First-principles data

r2SCAN gives trigonal Ca6N3Br2Cl (space group P-3m1, #164) an effective mass of holes in the a–b plane of 4.3 m_e and an effective mass of holes in the c direction of 37 m_e.
r2SCAN gives the (101) surface of LuCr4Al8 (space group I4/mmm) (ending in LuCr2Al2 over Al and, on the other side, ending in Al over Al and Cr2Al2) an avg. surface energy γs of 1.66 J/m2 and an average tensile surface stress (τ11 + τ22)/2 of 0.2 N/m.
Experiment gives unstrained CuCNS (Pbca) a volume of 16.53 Å³/atom (diffraction). MACE-MPA-0 (machine-learned potential) predicts that rhombohedral β-CuCNS (-1% uniaxial strain along [11-20]) has a cell volume per atom of 17.9 Å^3/atom.
r²SCAN+rVV10 with HSE06 band edges gives tellurium on the cadmium site in wurtzite cadmium(II) telluride (in the growth that favours it most) a ΔHf (EF = E_VBM + Eg/2) of 1.42 eV.
HSE06 gives orthorhombic Nb6CrOsRu4 (space group Immm, #71) a theoretical energy band gap of 0.00 eV.
r2SCAN gives monoclinic Mg2VAu8 (space group C2/m, #12) a maximum ρλ over the transport axes of 33.1 ×10⁻¹⁶ Ω m².
r2SCAN predicts that UCo4Sn (space group F-43m) has a R(589 nm) of 61.16 %, a 589 nm refractive index of 3.926, an absorption index k at 589 nm of 4.021, a 193 nm refractive index of 1.254 and an absorption index k at 193 nm of 2.317.
PBEsol+D3(BJ) predicts that Rb2AgAlCl6 (space group Fm-3m) has a formation enthalpy of -1.75 eV atom⁻¹.
r²SCAN with HSE06 band edges gives Al on Ge's site in CdGeN2 (space group Pna21) (remark: further charges may be stable) a (-/0) thermodynamic transition level above the valence band edge of 0.58 eV and a (-/0) thermodynamic transition level below the conduction band edge of 1.68 eV.
r²SCAN+rVV10 gives P-4m2 InGaP2(100) [zincblende (110)] on Pnma Ca3SiO(100) an interfacial work of separation of 1.49 J/m2 and a minimum atom–atom distance between film and substrate of 2.50 Å.
DD-RSH-CAM gives orthorhombic TmAcSc2O6 (space group Pmc2_1, #26) (remark: 4f levels left out) a theoretical Eg^dir − Eg (DD-RSH-CAM) of 0.07 eV.
r2SCAN predicts that monoclinic EuLuF5 (space group C2/c, #15) has a local magnetic moment on Eu of 6.80 μ_B.
HSE06+SOC predicts that holes in LaRhC2 (space group P41) has a S (900 K, doping 1e+18 cm⁻³) of 44 uV/K, a S (900 K, doping 1e+19 cm⁻³) of 55 uV/K, a S (900 K, doping 1e+20 cm⁻³) of 140 uV/K and a S (900 K, doping 1e+21 cm⁻³) of 95 uV/K.
r²SCAN+U+rVV10 predicts that trigonal K3CaMn2Cl9 (space group P-3m1, #164) has an effective mass of electrons of 5.90 m_e.
r2SCAN predicts that orthorhombic BaOs2Si2 (space group Fddd, #70) has an interband part of Im ε(ω) at a photon energy of 0.5 eV of 29, an interband part of Im ε(ω) at a photon energy of 0.75 eV of 16, an interband part of Im ε(ω) at a photon energy of 1 eV of 19, an interband part of Im ε(ω) at a photon energy of 1.25 eV of 18, an interband part of Im ε(ω) at a photon energy of 1.5 eV of 13 and an interband part of Im ε(ω) at a photon energy of 2 eV of 12.
r2SCAN gives the (112) face of D022 tantalum trialuminide (space group I4/mmm, #139) a r2SCAN-calculated energy of nondissociative adsorption of H2 of -0.90 eV.
dielectric-dependent PBE0 gives amorphous Si0.9Zn0.1O1.9 in contact with GaN (remark: a learned potential made the glass) a theoretical insulator band gap of 8.902 eV.
r²SCAN+rVV10 gives Ca2YTe3 (space group Immm) a K0 of 50 GPa.
r2SCAN gives monoclinic Y2HfNbN4 (space group P2/m, #10) an yttrium 4d occupation number per atom of 1.6, an occupied Y 4d band centre relative to EF of -4.09 eV, a hafnium 5d occupation number per atom of 2.2, an occupied Hf 5d band centre relative to EF of -4.64 eV, a niobium 4d occupation number per atom of 3.4 and an occupied Nb 4d band centre relative to EF of -3.79 eV.
r2SCAN predicts that tetragonal La2MgNi4Si3 (space group P-4m2, #115) has a formation enthalpy of -0.64 eV atom⁻¹.
r2SCAN gives Ru3GaAl2 (space group Cmmm) an interband part of Im ε(ω) at a photon energy of 3 eV of 12 and an interband part of Im ε(ω) at a photon energy of 5 eV of 5.6.
r2SCAN predicts that orthorhombic W6B4C (space group Pbam, #55) has a maximum ρλ over the transport axes of 34.4 ×10⁻¹⁶ Ω m².
r2SCAN predicts that tetragonal CeEuOS2 (space group P4/nmm, #129) has an energy above the convex hull of 0.0 meV per atom, a cohesion energy of 5.76 eV atom⁻¹ and a density ρ of 5.71 g cm⁻³.
PBEsol predicts that tetragonal Nb2RuAg (space group P4/mmm, #123) has a lowest q = 0 optical phonon frequency ν_opt (minus sign if imaginary) of 120.2 1/cm.
MACE-MPA-0+D3(BJ) (machine-learned potential) gives tetragonal La2NbAsO8 (space group I-4m2, #119) a formation enthalpy of -2.91 eV atom⁻¹.
r²SCAN+rVV10 predicts that C4H14N12O2 (space group P21/c) has a formation enthalpy of -0.15 eV atom⁻¹.
PBEsol predicts that rhombohedral MgZnSc4O8 (space group R3m, #160) has a cell volume per atom of 11.7 Å^3/atom.
r2SCAN predicts that Mg2Rh3In5 (space group C2/c) has a magnesium electric field gradient (Vzz) of 1.88 ×10²¹ V/m², a quadrupole asymmetry parameter for magnesium of 0.63, a Mg quadrupolar coupling magnitude of 9.05 MHz and a highest zero-field quadrupole resonance frequency of the Mg nuclei of 2.55 MHz.
HSE06 predicts that vaterite lutetium orthoborate (space group C2/c, #15) has a theoretical minimum direct energy gap of 7.49 eV and a theoretical fundamental gap including spin–orbit effects of 7.41 eV.
r2SCAN gives hexagonal CaRhSn (space group P-62m, #189) an interband part of Im ε(ω) at a photon energy of 0.5 eV of 90, an interband part of Im ε(ω) at a photon energy of 0.75 eV of 44, an interband part of Im ε(ω) at a photon energy of 1 eV of 37, an interband part of Im ε(ω) at a photon energy of 1.25 eV of 27, an interband part of Im ε(ω) at a photon energy of 1.5 eV of 18 and an interband part of Im ε(ω) at a photon energy of 2 eV of 18.
Experimentally, C2H3N (P21/c) has a highest zone-centre phonon of 3000 cm⁻¹ (81 K, infrared transmission). vdW-DF2 predicts that monoclinic ethanenitrile (C2H3N) (space group P2_1/c, #14) (remark: without LO-TO splitting) has a highest phonon wavenumber at q = 0 (without LO–TO splitting) of 3038 1/cm.
r2SCAN gives a neutral sodium vacancy in monoclinic NaZnZr2F11 (space group C2/m, #12) (Na-rich) a defect formation energy of 7.42 eV.